DFT results

1. V11Co (space group Immm): r2SCAN DOS within ~0.4 eV of EF 1.233 states/eV per atom
2. MoP (space group P-6m2), F substituting for P, 25% F: PBEsol DOS within ~0.4 eV of EF 0.524 states/eV per atom
3. Y5S7 (space group C2/m): r2SCAN DOS within ~0.4 eV of EF 0.166 states/eV per atom
4. hexagonal V₂ScB₆ (space group P6/mmm): PBEsol DOS within ~0.4 eV of EF 0.296 states/eV per atom, VRH shear modulus G 250.9 GPa, E_VRH 570.0 GPa, C11 651.8 GPa, C12 85.95 GPa, C13 112.5 GPa
5. hexagonal Al₂Np (space group P6/mmm): r2SCAN-L DOS within ~0.4 eV of EF 1.146 states/eV per atom, spin polarization around the Fermi energy 29.27 %, largest local spin magnetic moment μ_spin 3.656 Bohr magnetons [experimental value: Al2Np (Fd-3m): ordered moment = 1.52 μB (polycrystal, for Np, 237Np Mössbauer hyperfine field)]
6. hexagonal vanadium diboride: rSCAN DOS within ~0.4 eV of EF 0.376 states/eV per atom
7. trigonal Al₃Cu₂ (space group P3̄m1), Ge substitutional on Cu, 1 of 12 replaced: optB88-vdW DOS within ~0.4 eV of EF 0.287 states/eV per atom
8. ZrNi4Cu (space group F-43m), neutral Ni vacancy, 24-atom cell: r2SCAN DOS within ~0.4 eV of EF 0.733 states/eV per atom
9. hexagonal Ga₃Hf₁₂SiC₈ (space group P6̄2m), widely separated impurity pair: OFR2 DOS within ~0.4 eV of EF 0.225 states/eV per atom
10. orthorhombic CoHfGe (space group Pnma), (001) plane strained biaxially by -2.4%: r2SCAN (remark: doubtful: the average over energy may be far from the value at the Fermi level itself, and can even change the other way) DOS within ~0.4 eV of EF 0.661 states/eV per atom
11. L10 MnPt, (100) plane strained biaxially by +3%: AM05 (remark: doubtful: the run may have ended in a false, metastable or unconverged electronic or spin state) DOS within ~0.4 eV of EF 0.612 states/eV per atom
12. tetragonal Zn₃LiBa₄Ge₄ (space group I4̄2m): MS2 DOS within ~0.4 eV of EF 0.354 states/eV per atom
13. orthorhombic Ga₂AlZn₃Y₆ (space group Immm): MS1 DOS within ~0.4 eV of EF 0.589 states/eV per atom
14. orthorhombic IrRuNb₂O₈ (space group Imm2): TM DOS within ~0.4 eV of EF 0.227 states/eV per atom, spin polarization around the Fermi energy -28.84 %, largest local spin magnetic moment μ_spin 0.651 Bohr magnetons
15. BaAu3Ge (space group P4/nmm), In substituting for Au (site 1 of 3), 8.33% In: LDA DOS within ~0.4 eV of EF 0.392 states/eV per atom
16. tetragonal Cu₂Ag₃ (space group I4/mmm), Au substitutional on Cu, 1 of 10 replaced: HISS (remark: doubtful) DOS within ~0.4 eV of EF 0.188 states/eV per atom
17. trigonal MoTaS₃Se (space group P3m1), neutral antisite Se on the S sublattice (site 4 of 6), 36-atom supercell: r2SCAN+D3(BJ) DOS within ~0.4 eV of EF 0.349 states/eV per atom
18. cubic Ga₄InMgS₈ (space group F4̄3m): HSE06 DOS within ~0.4 eV of EF 0.163 states/eV per atom, VRH shear modulus G 17.18 GPa, E_VRH 47.96 GPa, C11 83.19 GPa, C12 73.66 GPa, C44 37.41 GPa
19. monoclinic Pd₆VTiSc₄ (space group C2/m): LDA DOS within ~0.4 eV of EF 0.956 states/eV per atom, spin polarization around the Fermi energy 12.60 %, largest local spin magnetic moment μ_spin 2.563 Bohr magnetons
20. K3NiO2 (space group P42/mnm), -2% biaxial strain in the (110) plane: r2SCAN (remark: doubtful: the average over energy may be far from the value at the Fermi level itself, and can even change the other way) DOS within ~0.4 eV of EF 0.467 states/eV per atom
21. tetragonal PtTiBa (space group P4/nmm), Au substitutional on Pt, 1 of 8 replaced: HSE06 DOS within ~0.4 eV of EF 0.887 states/eV per atom
22. MgLa2Y (space group P4mm), neutral La vacancy (next to 8 La and 4 Mg), 32-atom cell: HSE06 DOS within ~0.4 eV of EF 1.002 states/eV per atom
23. orthorhombic Ga₆Co₅ (space group Immm), uniaxial strain ∥ [100]: +2%, transverse dimensions constant: PBEsol DOS within ~0.4 eV of EF 0.559 states/eV per atom, elastic strain energy 4.424 meV/atom, σ_uniaxial (tensile > 0) 5.785 GPa
24. trigonal MoVP₂ (space group P3̄m1): v2-sregTM DOS within ~0.4 eV of EF 0.526 states/eV per atom